Calculations on (HF)3(OF2) [P1] (no spin) with r2SCAN+rVV10 yield a volume of 10.7 Å³/atom.
Calculations on Pd3Y4Sb8 [P-42m, #111] with DFT (PBE) yield a volume of 24.9 Å³/atom.
Calculations on FeNi2LiO6 [R-3, #148] with r2SCAN+U yield a volume of 10.4 Å³/atom.
With r2SCAN meta-GGA, we obtain for K2Cu9S6 [P-31m] a volume of 24.6 Å³/atom.
With r2SCAN+rVV10, we obtain for SrHg3 [P63/mmc] a volume of 26.4 Å³/atom.
Calculations on RhCaH3 [Pm-3m, #221] with r2SCAN meta-GGA yield a volume of 9.6 Å³/atom.
With CHGNet 0.3.0 (machine-learned potential), we obtain for WNb [P4/mmm, #123] (SL with (m, n) = (3, 3)) a volume of 17.2 Å³/atom.
With r2SCAN meta-GGA, we obtain for Ca2HgPb [Fm-3m] a volume of 28.5 Å³/atom.
With r2SCAN meta-GGA, we obtain for Bi2Ba3Li [I4/mmm, #139] a volume of 38.9 Å³/atom.
With DFT (PBE), we obtain for β-Sn ((001) plane strained biaxially by +3%) a volume of 29.6 Å³/atom. Measurements on unstrained Sn (I41/amd) find a volume of 27.06 Å³/atom (298 K, diffraction).
With r2SCAN meta-GGA, we obtain for Nb2MgSi2 [P4/mbm, #127] a volume of 16.0 Å³/atom.
With MEAM (force field), we obtain for α-Ti (under 4.5 GPa) a volume of 16.7 Å³/atom. Experiment gives Ti (P63/mmc) at ambient pressure a volume of 17.66 Å³/atom (diffraction).
Calculations on trirutile-type Al2TeO6 with r2SCAN meta-GGA yield a volume of 9.6 Å³/atom.
Calculations on MgEu2H6 [P-3m1, #164] with r2SCAN meta-GGA yield a volume of 11.3 Å³/atom.
With DFT (PBEsol), we obtain for Hf2N2S [P-3m1] (at 6 GPa) a volume of 13.4 Å³/atom.
With r2SCAN meta-GGA, we obtain for AlGaNP [Pmm2, #25] a volume of 15.1 Å³/atom.
Calculations on yuanjiangite (SnAu) (under 6 GPa) with PBEsol+D3(BJ) yield a volume of 20.7 Å³/atom. Experiment gives SnAu (P63/mmc) at ambient pressure a volume of 22.35 Å³/atom (diffraction).
Calculations on SnAu2Sc2 [P4/mbm, #127] with r2SCAN meta-GGA yield a volume of 20.4 Å³/atom.
Calculations on CuCo3 [I4/mmm, #139] with EAM (force field) yield a volume of 11.3 Å³/atom.
Calculations on Mn2Lu [Cmcm, #63] with r2SCAN meta-GGA yield a volume of 18.9 Å³/atom.
With DFT (PBE), we obtain for Pd3CdO4 [Pm-3n, #223] a volume of 12.3 Å³/atom. Measurements on it find a volume of 11.83 Å³/atom (diffraction).
Calculations on rock-salt LiCl [Fm-3m, #225] with DFT (PBE) yield a volume of 17.1 Å³/atom. In experiments on LiCl (Fm-3m), the volume is 17.00 Å³/atom (diffraction).
Calculations on SnMnThN [P21/m, #11] with r2SCAN+rVV10 yield a volume of 21.2 Å³/atom.
With DFT (PBE), we obtain for Ba2LaBiSe2 [I4/mmm] a volume of 36.8 Å³/atom.